Simulation summary

## CdSe (Fm-3m), +2% biaxial strain in the (001) plane
optB88-vdW results
N(E) within ~0.2 eV of EF: 0.344 states/eV per atom
mean magnitude of the group velocity on the Fermi surface: 3.786 10⁵ m/s
elastic strain energy: 6.272 meV per atom
mean biaxial stress (tension positive): 2.126 GPa

## amorphous Sn-Hf-Ge-O (cation ratio Sn:Hf:Ge = 65:21:14)
r2SCAN+rVV10 results
remark: a learned potential made the glass
density: 6.870 g/cm^3
elastic modulus: 124.152 GPa
mean number of nearest neighbours around a cation: 5.831
bond length averaged over all bonds: 2.050 Å
energy of formation: -2.134 eV per atom

## rhombohedral MgNi3Sn3 (#148), Sn-119 Mossbauer data
DFT-r2SCAN results
Sn isomer shift δ (vs. CaSnO3 or SnO2): 1.72 mm/s
tin quadrupole splitting Δ: 1.21 mm/s
tin electric field gradient (Vzz): -13.6 ×10²¹ V/m²
electric field gradient asymmetry η at the tin nucleus: 0.68

## trigonal W4Mo2O15F3 (#164)
DFT-PBEsol results
incompressibility: 181 GPa

## tetragonal MgGa2Ge (#123)
DFT-r2SCAN results
absorptive part of the interband relative permittivity at 0.5 eV: 74
absorptive part of the interband relative permittivity at 0.75 eV: 58
absorptive part of the interband relative permittivity at 1 eV: 59
absorptive part of the interband relative permittivity at 1.25 eV: 53
absorptive part of the interband relative permittivity at 1.5 eV: 33
absorptive part of the interband relative permittivity at 2 eV: 20

## triclinic Ti3O5 (#1)
r2SCAN+U results
mean atoms-in-molecules (AIM) basin volume for Ti: 7.9 Å³
mean atoms-in-molecules (AIM) basin volume for O: 14.2 Å³

## β-TaNO (P21/c), +1.6% biaxial strain in the (010) plane
SG4 results
computed Eg^dir: 2.174 eV
lab value: unstrained TaNO (P21/c): smallest direct gap 2.67 eV (powder, optical)

## cubic Cu3AuO2 (#214), temperature: 600, bands: hse06, carriers: electrons, doping: 19
strained cells' levels (r2SCAN, without spin-orbit coupling) results
deformation potential Ξ of the conduction band: 6.3 eV